Simulation summary

Calculations on C15H9Cl2NO3 (P-1) with r2SCAN + spin-orbit coupling yield a r2SCAN gap with the coupling of 2.02 eV. With r2SCAN + spin-orbit coupling, we obtain for Ca6N3HCl2 (P-3m1) a r2SCAN gap with the coupling of 2.62 eV. Calculations on BaPO3F (P21/c) with r2SCAN + spin-orbit coupling yield a r2SCAN gap with the coupling of 6.24 eV. Calculations on Pb4PoS3 (Amm2) with r2SCAN + spin-orbit coupling yield a r2SCAN gap with the coupling of 0.00 eV. With r2SCAN + spin-orbit coupling, we obtain for Cs2SeOF4 (Cmcm) a r2SCAN gap with the coupling of 5.62 eV. Calculations on Cs3HI2 (P-3m1) with r2SCAN + spin-orbit coupling yield a r2SCAN gap with the coupling of 3.47 eV. With r2SCAN + spin-orbit coupling, we obtain for NbNaKOF5 (Pna21) a r2SCAN gap with the coupling of 5.19 eV. Calculations on C13H17BrO5S (P21) with r2SCAN + spin-orbit coupling yield a r2SCAN gap with the coupling of 4.33 eV. With r2SCAN + spin-orbit coupling, we obtain for Au2Cs3Br (P4/mmm) a r2SCAN gap with the coupling of 2.01 eV. Calculations on NaSH (P21/m) with r2SCAN + spin-orbit coupling yield a r2SCAN gap with the coupling of 3.95 eV. Calculations on MgLaB3O7 (Cmme) with r2SCAN + spin-orbit coupling yield a r2SCAN gap with the coupling of 4.92 eV. With r2SCAN + spin-orbit coupling, we obtain for HgBF4Cl (C2/m) a r2SCAN gap with the coupling of 2.91 eV. With r2SCAN + spin-orbit coupling, we obtain for K2As2P (Fmmm) a r2SCAN gap with the coupling of 0.68 eV. Calculations on Na2KBS3 (Pmmn) with r2SCAN + spin-orbit coupling yield a r2SCAN gap with the coupling of 2.88 eV. Calculations on RbCsAt2O6 (Pm) with r2SCAN + spin-orbit coupling yield a r2SCAN gap with the coupling of 1.32 eV. Calculations on C6H8O5 (P2/c) with r2SCAN + spin-orbit coupling yield a r2SCAN gap with the coupling of 3.09 eV. With r2SCAN + spin-orbit coupling, we obtain for K7Au3O2 (I4/mmm) a r2SCAN gap with the coupling of 0.76 eV. With r2SCAN + spin-orbit coupling, we obtain for C9H13Ga (P-1) a r2SCAN gap with the coupling of 3.75 eV. With r2SCAN + spin-orbit coupling, we obtain for Ti3Zr5Pb8O24 (Pm) a r2SCAN gap with the coupling of 2.78 eV. With r2SCAN + spin-orbit coupling, we obtain for Pd4TiHf2Sb4 (I-42m) a r2SCAN gap with the coupling of 0.69 eV. With r2SCAN + spin-orbit coupling, we obtain for Rb2Ni3Te4 (Fmmm) a r2SCAN gap with the coupling of 0.35 eV. Calculations on InIBr (C2) with r2SCAN + spin-orbit coupling yield a r2SCAN gap with the coupling of 2.27 eV. Calculations on V2ZrPbO8 (P-3m1) with r2SCAN + spin-orbit coupling yield a r2SCAN gap with the coupling of 3.41 eV. Calculations on SrCaS2 (P63/mmc) with r2SCAN + spin-orbit coupling yield a r2SCAN gap with the coupling of 2.60 eV. Calculations on antifluorite Na2O with r2SCAN + spin-orbit coupling yield a r2SCAN gap with the coupling of 2.62 eV. With r2SCAN + spin-orbit coupling, we obtain for In2PbTl2Cl6 (C2/m) a r2SCAN gap with the coupling of 1.93 eV. Calculations on C8H10Br2CdN6O2 (P-1) with r2SCAN + spin-orbit coupling yield a r2SCAN gap with the coupling of 3.69 eV. Calculations on MgO (P63mc) with r2SCAN + spin-orbit coupling yield a r2SCAN gap with the coupling of 4.31 eV. Experimentally, MgO (rocksalt, Fm-3m) has a band gap of 7.5 eV (approximate value). With r2SCAN + spin-orbit coupling, we obtain for ZnInSbF6 (P3) a r2SCAN gap with the coupling of 2.81 eV. With r2SCAN + spin-orbit coupling, we obtain for BaTeO3 (P21/c) a r2SCAN gap with the coupling of 4.23 eV. In the lab, it shows a band gap of 4.2 eV (powder, diffuse reflectance). With r2SCAN + spin-orbit coupling, we obtain for Ca4AsPO (I4mm) a r2SCAN gap with the coupling of 1.59 eV. Calculations on C24H28N4O14 (P1) with r2SCAN + spin-orbit coupling yield a r2SCAN gap with the coupling of 1.74 eV.